DFT results

crystal	symmetry	system	functional	average volume per atom [Å^3/atom]	measured
Si(BO₃)Cl	R3̄, no. 148	-	optB86b-vdW	16.8	-
Li₂YGa	Fm3̄m, no. 225	-	DFT (PBE)	18.0	-
antifluorite Mg₂Si	-	under uniaxial strain of -0.75% in the [110] direction	DFT (r2SCAN)	21.0	unstrained Mg2Si (Fm-3m): volume 21.34 Å³/atom (diffraction)
Au₂CuIn	P6̄m2, no. 187	-	PET-OMAD-S (machine-learned potential)	17.0	-